Computed values

According to r²SCAN+rVV10, LiGdTe₂ in R3̄m has a formation energy per atom of -1.50 eV/atom.
At the r2SCAN meta-GGA level, Nb₁₃Rh₃ in Amm2 shows a mean atomic volume of 17.2 A^3/atom.
At the r²SCAN+rVV10 and r²SCAN level, As₂Se₃ in P1̄ shows a mean energy of the longitudinal polar phonons of 22 meV.
According to r2SCAN meta-GGA, La₆Cu₆O₁₇ in P312 has a B_0 of 129 GPa.
At the r2SCAN meta-GGA level, Ba₂Zn₂O₂TeSe in P3m1 shows a formation energy relative to the convex hull of 43 meV per atom, a crystal binding energy relative to isolated atoms of 4.09 eV/atom, a D_calc of 5.47 g/cc and an E_form (SOC) of -1.900 eV/atom.
According to r2SCAN meta-GGA, Nb2Te3 in P21/m has a B_0 of 43 GPa.
According to DFT (PBEsol), CuAl2-type FeGe₂ (+1.5% shear strain between [110] and [001]) has a mean nearest-neighbour distance of 2.484 Å, a minimum first-shell distance around Ge of 2.498 Å and a d_max from Ge to its first coordination shell of 3.107 Å.
According to r2SCAN meta-GGA, ScPd₈Ga₂ in C2/m has an unscreened Drude plasma frequency ħω_p of 4.11 eV, a minimum unscreened plasma energy over polarizations of 3.61 eV, a Q_LSP (−ε′/ε″) at 633 nm of 0.25, a total solar absorptance of an opaque surface of 38 %, a visible light transmission (VLT) through a 10 nm film of 25 % and a spectral width of the hyperbolic regime of 0.00 eV.
At the PBEsol+DMFT at 600 K with a fixed double counting level, LuScCr4Si4 in C2/m shows a percentage of magnetic-ion-derived states at the poorer edge of the DMFT gap E_g, reported as 0 if E_g is zero or set by a wide band of 0.00 %.
At the r2SCAN meta-GGA level, B2 TiRu in Pm-3m shows a mean atomic volume of 14.4 A^3/atom. In the lab, it shows a volume of 14.42 Å³/atom (diffraction).
According to HSE06 hybrid DFT, K3CePu2Se6 in C2/m has a computed minimum direct band gap of 2.29 eV.
At the r2SCAN meta-GGA level, Ba₄RhAsBrCl in P2/m (-1% uniaxial strain along [010]) shows a mean atomic volume of 35.8 A^3/atom.
At the DFT (PBEsol) level, a two-dimensional structure of AgBrCl shows a density of electronic states g(E) within roughly 0.4 eV on either side of the Fermi level of 0.748 states/eV per atom.
At the r2SCAN meta-GGA level, HoRh3B in Pm-3m shows a Ho 5d PDOS at E_F (states/eV/Ho atom) of 0.057, a Rh 4d PDOS at E_F (states/eV/Rh atom) of 0.96 and a B 2p PDOS at E_F (states/eV/B atom) of 0.022.
At the r2SCAN meta-GGA level, Ti₅Li₃ in P4/mmm (remark: without LO-TO splitting) shows a highest Γ-point phonon frequency of 338 cm⁻¹.
At the HSE06 hybrid DFT level, C15H12BrN3O in P21 shows a computed band gap of 3.76 eV.
According to HSE06 with spin–orbit coupling, electrons in Sr2AgO2F in R-3m has a Seebeck coefficient at 300 K and a carrier concentration of 1e+18 cm⁻³ of -463 μV K⁻¹, a Seebeck coefficient at 300 K and a carrier concentration of 1e+19 cm⁻³ of -269 μV K⁻¹, a Seebeck coefficient at 300 K and a carrier concentration of 1e+20 cm⁻³ of -103 μV K⁻¹ and a Seebeck coefficient at 300 K and a carrier concentration of 1e+21 cm⁻³ of -29 μV K⁻¹.
According to r²SCAN with HSE06 band edges, a Zn-site vacancy in ordered ZnSiAs₀.₅P₁.₅ in C2 (in the growth that favours it most) (remark: further charges may be stable) has an E_form at the VBM (q = +2) of 2.43 eV, an E_form at the VBM (q = +1) of 2.87 eV, an E_form at the VBM (q = 0) of 3.10 eV, an E_form at the VBM (q = -1) of 3.22 eV and an E_form at the VBM (q = -2) of 3.71 eV.
At the r2SCAN meta-GGA level, half-Heusler MnIrSb in F4̄3m shows a free-carrier plasma frequency of 4.93 eV, a v_F,rms of 5.84 ×10⁵ m/s, a λ × ρ_0 of 12.7 ×10⁻¹⁶ Ω m² and a spin polarization of the current of 50 %.
At the r2SCAN meta-GGA level, ScZr₃O in Pm3̄m shows a superconducting transition temperature for μ* = 0.10 of 8.9 K and a superconducting transition temperature for μ* = 0.16 of 5.2 K.
At the r2SCAN meta-GGA level, the P-Hf pair (P_{Ge}–Hf_{Ge}) in alpha-quartz GeO₂ in P3₁21 shows a binding energy (positive if bound) for Hf_{Ge} (q = 0) + P_{Ge} (q = +1) ⇌ (Hf_{Ge}–P_{Ge}) (q = +1) of 0.35 eV.
At the r²SCAN+rVV10 level, Rb₂CeAcTe₄ in P2/m shows a magnetic moment of 0.00 μ_B/atom.
According to revPBE+D3, Na₂Ti₂As₂O in I4/mmm has a lattice parameter along the a axis of 4.014 Å and a c lattice constant of 14.783 Å. In experiments on it, a = 4.07, c = 15.288 Å (anti-K2NiF4 type).
At the rSCAN level, SbAlO₃ in R3m shows an optical absorption threshold at 10 per micron of 3.881 eV, a reflectance at 589 nm of 15.14 %, an index of refraction at 589 nm of 2.274, a 589 nm extinction coefficient of 0.000, an index of refraction at 193 nm of 2.161 and a 193 nm extinction coefficient of 1.360.
According to r2SCAN meta-GGA, Cs₃ZnH₅ in I4/mcm has a formation energy relative to the convex hull of 0.0 meV per atom, a crystal binding energy relative to isolated atoms of 2.01 eV/atom and a D_calc of 3.75 g/cc.
At the r2SCAN meta-GGA level, Nd₃GaO₆ in Cmc2₁ shows a r2SCAN-BTE κ_l ∥ a at 300 K of 4.42 W m-1 K-1, a BTE-calculated b-direction phonon thermal conductivity κ_ph at 300 K in r2SCAN of 3.82 W m-1 K-1, a phonon thermal conductivity along the c axis at 300 K from r2SCAN Boltzmann transport calculations of 5.80 W m-1 K-1, a thermal-conductivity-weighted median phonon mean free path at 300 K from r2SCAN BTE calculations of 66.7 nm, an isotropic average of the lattice thermal conductivity tensor at 300 K without isotopic disorder (phonon Boltzmann equation, r2SCAN meta-GGA) of 4.71 W m-1 K-1 and a 4-phonon to total scattering rate ratio for heat-carrying modes (phonon BTE, r2SCAN, 300 K) of 5.4 %.
At the r²SCAN+rVV10 level, the rhombohedral Sb₂Te₃ (0001)/trigonal Se (101̄0) interface shows a work of separation W_sep of 0.24 J/m2, a d_min (film–substrate) of 3.39 Å and an interface dipole Δ of -0.07 eV.
According to r2SCAN meta-GGA, HfNiAl in P6̄2m has a product of resistivity and electron mean free path along the least favourable axis of 162 ×10⁻¹⁶ Ω m².
According to r2SCAN meta-GGA, KYCu₂O₄ in P4/mmm has a K phonon band center of 145 cm⁻¹, an Y phonon band center of 173 cm⁻¹, a Cu phonon band center of 223 cm⁻¹ and an O phonon band center of 381 cm⁻¹.
At the r²SCAN+rVV10 level, K₂BaNp₂S₇ in I4/mmm shows an electron effective mass m* of 7.50 m_e.
At the r²SCAN+U shifted to the HSE06 gap level, LaCrIrO₆ in P3̄1c shows a computed E_onset − E_g of 0.34 eV, a threshold energy for direct absorption of 10 per micrometer of 1.72 eV, an α_direct at λ = 589 nm of 45 per μm and an ideal PCE at 0.5 μm absorber thickness (direct transitions only) of 22.1 %.
At the r²SCAN+rVV10 and PBEsol+U level, Zn4MnTe5 in Cm (remark: signs depend on the cell's orientation) shows a piezoelectric strain coefficient d31 of -0.4 pC/N, a piezoelectric strain coefficient d32 of 1.0 pC/N, a piezoelectric strain coefficient d33 of -0.5 pC/N and a piezoelectric strain coefficient d35 of 0.7 pC/N.